Q: What does DFT (PBEsol) give for CaGeMg (space group P-62m, No. 189) (uniaxially strained by +2.4% along [0001], zero transverse strain)?
A: The 589 nm reflectivity is 60.98 %, the n(589 nm) is 4.202, the optical extinction coefficient at a wavelength of 589 nm is 4.002, the n(193 nm) is 0.760 and the optical extinction coefficient at a wavelength of 193 nm is 1.768.

Q: What does r2SCAN meta-GGA give for AgAuCs2Te2 (space group P-6m2, No. 187) (uniaxial strain ε = +1% along [0001])?
A: The frequency of the lowest Γ-point optical mode (negative values denote imaginary frequencies) is 29.95 1/cm.

Task: estimate the SevenNet-0 (machine-learned potential) result for Al2B3N7Sc2 (space group Imm2, No. 44).
Answer: frequency of the lowest Γ-point optical mode (negative values denote imaginary frequencies) -80.50 1/cm

Q: What does DFT (PBEsol) give for CsInSe (space group P4/nmm, No. 129)?
A: The m_e* is 0.43 m_e.

Q: What does DFT (PBEsol) give for calcium cyanamide (space group P6_3/mmc, No. 194)?
A: The frequency of the lowest Γ-point optical mode (negative values denote imaginary frequencies) is 39.49 1/cm.

Task: estimate the r2SCAN meta-GGA result for BaMnO6Pt (space group P312, No. 149) (T/K = 300).
Answer: frequency ω at which the normalized cumulative κ_L of 100 nm grains reaches 50% 70 1/cm and frequency ω at which the normalized cumulative κ_L of 100 nm grains reaches 90% 221 1/cm

Q: What does r2SCAN meta-GGA give for AgNb3Se6 (space group P6_3/mcm, No. 193)?
A: The Ag 4d partial density of states at the Fermi level per eV per Ag atom is 0.10, the Nb 4d partial density of states at the Fermi level per eV per Nb atom is 1.28 and the Se 4p partial density of states at the Fermi level per eV per Se atom is 0.14.

Task: estimate the r²SCAN+U result for Gd2Mo3O12 (space group Pba2).
Answer: G-modulus 29 GPa and elastic modulus (E) 71 GPa

Task: estimate the r²SCAN+rVV10 result for Ca4S3Cl2 (space group C2/m).
Answer: n-type DOS effective mass 0.87 m_e, effective density of states at the conduction band edge at room temperature 2e+19 cm⁻³, gap to the next-higher conduction band 0.93 eV, m_h* 1.6 m_e, m_dh* 2.5 m_e and effective density of states at the valence band edge at room temperature 1e+20 cm⁻³

Q: What does r2SCAN meta-GGA give for MnMoVW (space group F-43m, No. 216)?
A: The stiffness matrix element C11 is 353 GPa, the stiffness matrix element C12 is 83.0 GPa and the stiffness matrix element C44 is 97.9 GPa.

Q: What does r2SCAN meta-GGA give for CdInSbSe (space group R3m, No. 160)?
A: The frequency of the lowest Γ-point optical mode (negative values denote imaginary frequencies) is 33.87 1/cm.

Task: estimate the PET-OMAD-S (machine-learned potential) result for HfSiC2 (space group Pmn21).
Answer: frequency of the lowest Γ-point optical mode (negative values denote imaginary frequencies) 113.4 1/cm

In the lab, CoFe0.5Al0.5 (Pm-3m) shows an ordered moment of 2.68 μB (film, 10 nm, for Fe, 300 K, XMCD sum rules).
Task: estimate the r2SCAN meta-GGA result for L21 AlCo2Fe (uniaxial strain ε = -2.4% along [001]).
Answer: density of states within about 0.2 eV of the Fermi energy 0.274 states/eV per atom, ⟨v_F⟩ 6.105 10⁵ m/s, spin polarization P close to the Fermi level 36.16 %, highest spin magnetic moment among all atomic sites 2.938 μB, ΔE vs. the undeformed cell 4.043 meV/atom and tension-positive uniaxial stress -5.189 GPa

Task: estimate the r²SCAN+U result for Br6CeKMg (space group P-31c, No. 163).
Answer: mean Bader basin volume V_Bader of K 23.2 Å^3, mean Bader basin volume V_Bader of Ce 21.2 Å^3, mean Bader basin volume V_Bader of Mg 6.1 Å^3 and mean Bader basin volume V_Bader of Br 43.7 Å^3

Q: What does r²SCAN+rVV10 give for HgIn6Te4 (space group P-1, No. 2)?
A: The volume is 30.4 Å3/atom.

Q: What does r²SCAN+rVV10 give for KCa2Br5 (space group Immm)?
A: The E_above_hull is 50 meV/atom, the E_coh per atom is 3.79 eV atom⁻¹ and the crystal density is 3.51 g/cm3.

Q: What does r²SCAN+D3(BJ)-ATM give for Hg2S2Te3Zn3 (space group Imm2, No. 44)?
A: The m_e* is 0.06 m_e.

Task: estimate the r2SCAN meta-GGA result for ZrOs on 4H-SiC(0001).
Answer: interfacial energy 1.98 J m⁻²

Q: What does r2SCAN meta-GGA give for Ag24BO32Si7 (space group R3, No. 146)?
A: The calculated bandgap energy is 0.00 eV.

Q: What does r2SCAN meta-GGA give for Co2InNp2 (space group P4/mbm, No. 127)?
A: The average Bader charge of Np is 1.00 e, the average Bader charge of Co is -0.83 e and the average Bader charge of In is -0.34 e.

Q: What does DFT-LDA give for monoclinic zinc tungstate?
A: The calculated bandgap energy is 2.82 eV.

Task: estimate the Boltzmann equation in r²SCAN result for ilmenite CdTiO3 (space group R-3).
Answer: relative coherence contribution to the lattice thermal conductivity at room temperature (BTE, r2SCAN) 7.00 %, lattice thermal conductivity anisotropy ratio κ_max/κ_min at room temperature (BTE, r2SCAN) 1.16, lowest directional κ_L at room temperature (r2SCAN, phonon BTE) 5.57 W/(m·K), average frequency-normalised phonon linewidth at room temperature (Boltzmann transport, r2SCAN) 2.90 % and average κ_L (r2SCAN, 300 K) 6.2 W/(m·K)

Q: What does r2SCAN meta-GGA give for Cu5In2S7 (space group C2, No. 5)?
A: The stiffness matrix element C46 is -1.2 GPa.

Q: What does the study of doping limits (r²SCAN, against HSE06's band edges) give for langasite-type STGS?
A: The n-type dopability limit below the conduction-band minimum (CBM) is 0.84 eV and the E_pin(p-type) − E_VBM is 1.89 eV.

Task: estimate the r²SCAN+rVV10 result for Bi8Cu3La4 (space group P-4m2, No. 115).
Answer: ρ × λ (worst axis) 166 ×10⁻¹⁶ Ω m²

Task: estimate the MACE-MPA-0 (machine-learned potential) result for O7Si2Ti2 (space group C2/m, No. 12) (uniaxial strain ε = +0.75% along [010]).
Answer: volume 11.3 Å3/atom

Task: estimate the DFT (PBEsol) result for the HfIrMnRh(110) surface (space group F-43m, No. 216) (4.4 Å thick layer).
Answer: vacuum work function 4.24 eV

Q: What does DFT (PBEsol) give for TiWZn4 (space group F-43m, No. 216)?
A: The frequency of the lowest Γ-point optical mode (negative values denote imaginary frequencies) is 83.83 1/cm.

Q: What does r²SCAN+rVV10 give for I4/mmm In(110) on P-3m1 CaMg2Bi2(0001) (remark: this method failed a lab check: work of separation)?
A: The work of interfacial separation is 0.73 J m⁻².

In experiments on Cd (P63/mmc), the bulk modulus is 49.03 GPa (298 K).
Q: What does B3LYP give for hcp cadmium (space group P6_3/mmc, No. 194)?
A: The B_0 is 32 GPa.

Q: What does r2SCAN meta-GGA give for Ga4Ir2Ru (space group I4/mmm, No. 139)?
A: The density of states at the Fermi level with spin-orbit coupling is 0.33 per eV per atom.

Task: estimate the r²SCAN with HSE06 band edges result for a hafnium vacancy in Hf7O16Zr (space group P-1, No. 2) (crystallographic site 2i, (x, y, z) = (0.33, 0.09, 0.97)).
Answer: free-to-bound emission linewidth at room temperature (electron capture in charge state -3) 0.76 eV